At the HSE06+D3(BJ) level, PbZnBr$_{2}$I$_{2}$ (C2/m, monoclinic) shows a calculated smallest direct gap of 3.321 eV, a hole mass (harmonic mean over directions) of 0.626 m_e, a shear modulus (Hill average) of 10.23 GPa, a Young's modulus (Hill average) of 26.47 GPa and a Poisson's ratio (Hill average) of 0.294. At the HSE level, hexagonal WSi2 (P6222) (+2% biaxial strain in the (10-10) plane, other dimensions held) shows a calculated smallest direct gap of 0.995 eV. According to HSEsol, Al$_{3}$B$_{2}$P$_{3}$As$_{2}$ (R3m, rhombohedral) ((0001) plane strained biaxially by +1.5%, remaining dimensions unchanged) has a calculated smallest direct gap of 1.291 eV, an energy relative to the unstrained cell of 5.657 meV/atom and a mean in-plane stress, positive in tension of 3.360 GPa. At the LDA level, YAuO$_{2}$ (P6$_{3}$/mmc, hexagonal) (+1% biaxial strain parallel to (0001)) shows a calculated smallest direct gap of 2.603 eV. At the HISS+SOC level, the (010) facet of KLi$_{2}$Sb (Pmmn, orthorhombic) (film 14.0 angstroms in thickness) shows a calculated smallest direct gap of 1.689 eV. According to PBEsol+D3(BJ), CdZnSnSe$_{4}$ (I$\bar{4}$, tetragonal) has a calculated smallest direct gap of 0.772 eV. Experimentally, unstrained ScNbO4 (monoclinic wolframite-type, P2/c) has a band gap of 4.8 eV (powder, UV-vis diffuse reflectance). According to HSE, wolframite-type ScNbO$_{4}$ (P2/c, monoclinic) (uniaxial strain ∥ [001]: +1%) has a calculated smallest direct gap of 5.177 eV, an energy relative to the unstrained cell of 0.804 meV/atom and a uniaxial stress, positive in tension of 2.251 GPa. At the HSE03 level, ordered Ga$_{0.4}$Al$_{0.6}$As (Cm, monoclinic) (uniaxial strain ∥ [100]: -1.6%) shows a calculated smallest direct gap of 1.937 eV, an energy relative to the unstrained cell of 2.456 meV/atom and a uniaxial stress, positive in tension of -2.137 GPa. At the PBE0@PBE level, HfSn$_{3}$O$_{8}$ (Cmmm, orthorhombic) (-2.25% biaxial strain parallel to (100)) shows a calculated smallest direct gap of 4.774 eV. Experimentally, unstrained ZnO (P63mc) has a band gap of 3.25 eV. At the DD-RSH-CAM level, ZnO (P3m1) (+2.4% biaxial strain in the (0001) plane) shows a calculated smallest direct gap of 3.683 eV. According to LDA, LiTiRhGe (F-43m) (on the lattice of LiHfRhGe) has a calculated smallest direct gap of 1.490 eV. At the HSE06+D3 level, C8H20Cu2I2N4S4 (P-1) (+1.5% biaxial strain in the (010) plane) shows a calculated smallest direct gap of 3.316 eV.